Computed values

formula, symmetry, system, method, result, measured
CoAgAl2, Fm-3m, -, PBEsol, "elastic constant C44 81.02 GPa; unscreened plasma energy averaged over polarisation directions 6.013 eV; direction-averaged resistivity scaling figure of merit (ρ_0λ) 8.351 10⁻¹⁶ Ω m²; polycrystalline Poisson's ratio ν (Hill average) 0.358; longitudinal acoustic velocity (polycrystalline average) 5.567 km s⁻¹; speed of sound (shear waves, polycrystal) 2.618 km s⁻¹", -
B2PSb, R3m, +3% uniaxial strain along [0001], PBEsol, "elastic constant C44 91.35 GPa; strain energy 12.04 meV/atom; uniaxial stress (tension positive) 8.662 GPa; polycrystalline Poisson's ratio ν (Hill average) 0.151; longitudinal acoustic velocity (polycrystalline average) 7.288 km s⁻¹; speed of sound (shear waves, polycrystal) 4.672 km s⁻¹", -
Li2CaPbO4, I-42m, -, PBEsol, elastic constant C44 22.48 GPa, -
SnPb₂S₂Se, "I4/mmm, No. 139", -, PBEsol, "elastic constant C44 16.80 GPa; polycrystalline Poisson's ratio ν (Hill average) 0.276; longitudinal acoustic velocity (polycrystalline average) 3.688 km s⁻¹; speed of sound (shear waves, polycrystal) 2.051 km s⁻¹; Debye temperature from elastic constants 230.3 K", -
GaAl2Sb2As, I-4m2, -, PET-MAD-S 1.6 (machine-learned potential), "elastic constant C44 43.00 GPa; polycrystalline Poisson's ratio ν (Hill average) 0.257; empirically predicted hardness H_V 4.869 GPa; longitudinal acoustic velocity (polycrystalline average) 4.662 km s⁻¹; speed of sound (shear waves, polycrystal) 2.668 km s⁻¹; Debye temperature from elastic constants 294.1 K", -
Nb₂Hf₂C₃, "I4/mmm, No. 139", -, SevenNet-0 (machine-learned potential), "elastic constant C44 74.01 GPa; polycrystalline Poisson's ratio ν (Hill average) 0.315; longitudinal acoustic velocity (polycrystalline average) 5.928 km s⁻¹; speed of sound (shear waves, polycrystal) 3.083 km s⁻¹; Debye temperature from elastic constants 431.4 K", -
alpha-magnesium dihydride, -, -, PET-OMAD-S (machine-learned potential), "elastic constant C44 32.37 GPa; polycrystalline Poisson's ratio ν (Hill average) 0.261; longitudinal acoustic velocity (polycrystalline average) 8.041 km s⁻¹; speed of sound (shear waves, polycrystal) 4.571 km s⁻¹; Debye temperature from elastic constants 701.6 K", -
elemental rubidium, "Im3̄m, No. 229", external pressure of 6 GPa, LDA, elastic constant C44 7.16 GPa; polycrystalline Poisson's ratio ν (Hill average) 0.422, "Rb (bcc, Im-3m) at ambient pressure: Poisson's ratio 0.3 (298 K); Rb (cubic, Im-3m) at ambient pressure: C44 1.71 GPa (single crystal, 170 K)"
ordered Zr₀.₅Hf₀.₅NbN₂, "P6̄m2, No. 187", -, PET-OMAD-S (machine-learned potential), "elastic constant C44 127.6 GPa; polycrystalline Poisson's ratio ν (Hill average) 0.276; longitudinal acoustic velocity (polycrystalline average) 6.790 km s⁻¹; speed of sound (shear waves, polycrystal) 3.775 km s⁻¹; Debye temperature from elastic constants 563.4 K", -
ZrTaGe₂, "P4/mmm, No. 123", -, MACE-MPA-0 (machine-learned potential), "elastic constant C44 31.25 GPa; polycrystalline Poisson's ratio ν (Hill average) 0.300; longitudinal acoustic velocity (polycrystalline average) 4.866 km s⁻¹; speed of sound (shear waves, polycrystal) 2.599 km s⁻¹; Debye temperature from elastic constants 324.5 K", -
palladium ditelluride, "P3̄m1, No. 164", -, PET-OMAD-S (machine-learned potential), "elastic constant C44 30.62 GPa; polycrystalline Poisson's ratio ν (Hill average) 0.336; longitudinal acoustic velocity (polycrystalline average) 3.664 km s⁻¹; speed of sound (shear waves, polycrystal) 1.823 km s⁻¹; Debye temperature from elastic constants 211.8 K", "Debye temperature 212 K (layered transition metal dichalcogenide, single crystal, calorimetric, relaxation calorimetry)"
ordered Nb₀.₅Ta₀.₅C, "P4/nmm, No. 129", -, PET-OMAD-S (machine-learned potential), "elastic constant C44 106.5 GPa; polycrystalline Poisson's ratio ν (Hill average) 0.283; longitudinal acoustic velocity (polycrystalline average) 6.576 km s⁻¹; speed of sound (shear waves, polycrystal) 3.619 km s⁻¹; Debye temperature from elastic constants 540.2 K", -
ordered In₀.₅Ga₀.₅Sb, "P3m1, No. 156", -, MACE-MPA-0 (machine-learned potential), elastic constant C44 19.75 GPa, -
hexagonal-diamond Ge, P63/mmc, -, PBEsol, "elastic constant C44 38.25 GPa; polycrystalline Poisson's ratio ν (Hill average) 0.217; empirically predicted hardness H_V 6.963 GPa; longitudinal acoustic velocity (polycrystalline average) 4.909 km s⁻¹; speed of sound (shear waves, polycrystal) 2.952 km s⁻¹; Debye temperature from elastic constants 342.8 K", "Ge (Fd-3m): Vickers hardness 8 GPa, longitudinal speed of sound 5.18 km/s (293 K), transverse speed of sound 3.26 km/s; Ge (diamond, Fd-3m): Poisson's ratio 0.27 (300 K); Ge (phase not stated): Debye temperature 367 K (100 K, calorimetric)"
ScAlGaN₃, "P3m1, No. 156", -, PET-MAD-S 1.6 (machine-learned potential), "elastic constant C44 125.3 GPa; polycrystalline Poisson's ratio ν (Hill average) 0.239; longitudinal acoustic velocity (polycrystalline average) 9.078 km s⁻¹; speed of sound (shear waves, polycrystal) 5.316 km s⁻¹; Debye temperature from elastic constants 824.9 K", -
GaBP₂, "R3m, No. 160", -, PET-OMAD-S (machine-learned potential), "elastic constant C44 60.01 GPa; polycrystalline Poisson's ratio ν (Hill average) 0.248; empirically predicted hardness H_V 9.950 GPa; longitudinal acoustic velocity (polycrystalline average) 7.191 km s⁻¹; speed of sound (shear waves, polycrystal) 4.162 km s⁻¹; Debye temperature from elastic constants 551.0 K", -
hexagonal indium mononitride, -, -0.8% biaxial strain parallel to (0001), PBEsol, "elastic constant C44 46.01 GPa; strain energy 1.609 meV/atom; half-trace of the in-plane stress tensor (compression negative) -2.054 GPa; polycrystalline Poisson's ratio ν (Hill average) 0.332; longitudinal acoustic velocity (polycrystalline average) 5.524 km s⁻¹; speed of sound (shear waves, polycrystal) 2.772 km s⁻¹", "InN (P63mc): C44 55 GPa (film, grazing-incidence inelastic x-ray scattering)"
La₂Bi, "I4/mmm, No. 139", -, PET-OMAD-S (machine-learned potential), "elastic constant C44 0.85 GPa; polycrystalline Poisson's ratio ν (Hill average) 0.398; longitudinal acoustic velocity (polycrystalline average) 2.693 km s⁻¹; speed of sound (shear waves, polycrystal) 1.106 km s⁻¹; Debye temperature from elastic constants 116.2 K", -
AlB₂N₂P, "P3m1, No. 156", -, MACE-MPA-0 (machine-learned potential), "elastic constant C44 89.94 GPa; polycrystalline Poisson's ratio ν (Hill average) 0.340; longitudinal acoustic velocity (polycrystalline average) 9.953 km s⁻¹; speed of sound (shear waves, polycrystal) 4.902 km s⁻¹; Debye temperature from elastic constants 769.9 K", -
CsCl-type BeNi, -, -, PBEsol, "elastic constant C44 149.2 GPa; polycrystalline Poisson's ratio ν (Hill average) 0.283; longitudinal acoustic velocity (polycrystalline average) 7.120 km s⁻¹; speed of sound (shear waves, polycrystal) 3.915 km s⁻¹; Debye temperature from elastic constants 633.5 K", -
half-Heusler MgPdSb, -, -, PBEsol, "elastic constant C44 35.99 GPa; polycrystalline Poisson's ratio ν (Hill average) 0.339; longitudinal acoustic velocity (polycrystalline average) 4.456 km s⁻¹; speed of sound (shear waves, polycrystal) 2.198 km s⁻¹; Debye temperature from elastic constants 268.4 K", "Debye temperature 282 K (polycrystal, calorimetric, low-temperature heat capacity)"
RuIrNiAl₃, "P4mm, No. 99", -, PET-OMAD-S (machine-learned potential), "elastic constant C44 115.4 GPa; polycrystalline Poisson's ratio ν (Hill average) 0.267; longitudinal acoustic velocity (polycrystalline average) 5.992 km s⁻¹; speed of sound (shear waves, polycrystal) 3.377 km s⁻¹; Debye temperature from elastic constants 478.5 K", -
defect chalcopyrite cadmium aluminum sulfide, "I4̄, No. 82", -, PET-OMAD-S (machine-learned potential), "elastic constant C44 31.65 GPa; highest Γ-point phonon frequency of the simulation cell 440.7 cm⁻¹; polycrystalline Poisson's ratio ν (Hill average) 0.264; longitudinal acoustic velocity (polycrystalline average) 4.735 km s⁻¹; speed of sound (shear waves, polycrystal) 2.681 km s⁻¹; Debye temperature from elastic constants 316.4 K", -
half-Heusler ZrNiGe, F-43m, -, PBEsol, "elastic constant C44 85.48 GPa; polycrystalline Poisson's ratio ν (Hill average) 0.262; longitudinal acoustic velocity (polycrystalline average) 5.972 km s⁻¹; speed of sound (shear waves, polycrystal) 3.393 km s⁻¹; Debye temperature from elastic constants 441.7 K", -